Formula, Space group, Case, observed, Method, Remark, Result
RbO4, I422, -, -, DFT (r2SCAN), the magnetic order is undecided, maximum atomic magnetic moment μ_max 0.22 μB; magnetic polarization J 0.11 T; absolute spin polarisation at the Fermi level 100 %; E(lowest non-FM order) − E(FM) 0.0 meV per magnetic atom
Ta3S2, P2/c, -, -, DFT (r2SCAN), -, mean surface energy of the equilibrium morphology 0.36 J/m2; percentage of total facet area from the dominant form in the equilibrium morphology 78 %; ECS flatness 5.21; elongation of the Wulff shape 1.76; sphericity of the Wulff shape 0.52; energy of formation of a 5 nm nanocrystal -0.749 eV/atom
L12 LaPd3, Pm-3m, -, -, DFT (PBEsol), -, ΔEf -0.8 eV/atom
Mo2Nb2GdH5, I4/mmm, -, -, DFT (r2SCAN), -, crystallographic density Dx 8.28 g/cm³; cohesive energy per atom 4.25 eV/atom; DOS(EF) 0.40 per eV per atom
Sc2MnIr5B2, P4/mbm, -, saturation moment per atom 0.12 μB (approximate), DFT (r2SCAN), -, maximum atomic magnetic moment μ_max 3.74 μB; magnetic polarization J 0.00 T; absolute spin polarisation at the Fermi level 0.0 %; E(lowest non-FM order) − E(FM) -19 meV per magnetic atom
AlCo3O6, C2/m, -, -, DFT (r2SCAN), -, crystallographic density Dx 5.52 g/cm³; ΔE vs. competing phases 110 meV per atom; cohesive energy per atom 5.19 eV/atom
AuCaAs, P63/mmc, -, -, DFT (r2SCAN), -, net magnetization 0.0 μB/atom
MnAlGe, P4/nmm, -, -, DFT (PBE), -, computed direct band gap 0.61 eV
Hg4SbTe3, P-43m, -, -, r2SCAN+rVV10, -, ΔEf 0.0 eV/atom
CaCN2, R-3m, uniaxial strain ε = +3% along [0001], "unstrained CaCN2 (R-3m): highest zone-centre phonon 2031 cm⁻¹ (powder, IR absorption)", DFT (PBEsol), without LO-TO splitting, highest Γ-point phonon frequency 2042 1/cm
PbSb2O6, P-31m, at p = 3 GPa, -, PET-OMat-S (machine-learned potential), -, average κL at 300 K 6.030 W/(m K); κ_lat ⊥ c at 300 K 7.417 W/(m K); lattice contribution to the c-axis thermal conductivity at 300 K 3.256 W/(m K); average κL at 300 K (isotopically pure) 6.058 W/(m K)
demicheleite-(Cl) (BiSCl), Pnma, -, "formation enthalpy -207.5 kJ/mol (powder, 298 K, decomposition pressure measurements)", MACE-MPA-0+D3(BJ) (machine-learned potential), doubtful: it relaxed to a cell whose proportions differ from the given one's by over 8%, ΔEf -0.8 eV/atom